First-principles data

With HSE12s, we obtain for CoCu$_2$In$_2$ (P3m1) (under an applied pressure of 16 GPa) (remark: doubtful: the run may have ended in a false, metastable or unconverged electronic or spin state) an atomic volume of 15.4 Å^3/atom.

In the lab, SnS (Pnma) shows a volume of 24.31 Å³/atom (diffraction). With rSCAN, we obtain for SnS (Pm$\bar{3}$m) an atomic volume of 22.0 Å^3/atom.

With DFT-r2SCAN, we obtain for Mn$_6$RuRh (P4/mmm) an atomic volume of 14.0 Å^3/atom.

With SG4, we obtain for Sr$_4$SnTe$_5$ (I4/mmm) (uniaxially strained by +0.75% along [001]) an atomic volume of 35.3 Å^3/atom.

With DFT-r2SCAN, we obtain for NbCo4Ir (F-43m) an atomic volume of 12.4 Å^3/atom.

In the lab, Eu2SiN3 (Cmce) shows a volume of 13.94 Å³/atom (200 K, diffraction). Calculations on Eu$_2$SiN$_3$ (Cmce) with DFT-r2SCAN yield an atomic volume of 13.9 Å^3/atom.

Calculations on Nb4VBe2Si (I4/mcm) with DFT-r2SCAN yield an atomic volume of 14.5 Å^3/atom.

With r²SCAN+rVV10, we obtain for tetragonal K2O4RbRe (I-4) (+0.8% biaxial strain in the (001) plane) an atomic volume of 18.8 Å^3/atom.

With DFT-r2SCAN, we obtain for Rh$_3$Ga (I4/mmm) an atomic volume of 13.7 Å^3/atom.

Calculations on Y$_5$AuZn$_4$ (P4/mmm) with DFT-r2SCAN yield an atomic volume of 22.7 Å^3/atom.

Calculations on Pd$_8$Cu$_3$ (C2/m) with DFT-r2SCAN yield an atomic volume of 14.1 Å^3/atom.

Calculations on monoclinic SSb2SeTe (P21/m) (+2% biaxial strain in the (010) plane) with r²SCAN+D3(BJ) yield an atomic volume of 29.9 Å^3/atom.

Calculations on Na$_3$BiHg$_2$O$_6$ (C2/m) with DFT-r2SCAN yield an atomic volume of 13.6 Å^3/atom.

Calculations on monoclinic Cu$_2$GeS$_3$ (Cc) with optB88-vdW yield an atomic volume of 18.9 Å^3/atom.

Calculations on Y$_3$Mg$_3$IrCuZn (P$\bar{6}$) with DFT-r2SCAN yield an atomic volume of 21.6 Å^3/atom.

With DFT-PBEsol, we obtain for Mo$_2$ZnO$_4$ (Fd$\bar{3}$m) (uniaxially strained by +0.75% along [110]) an atomic volume of 10.9 Å^3/atom.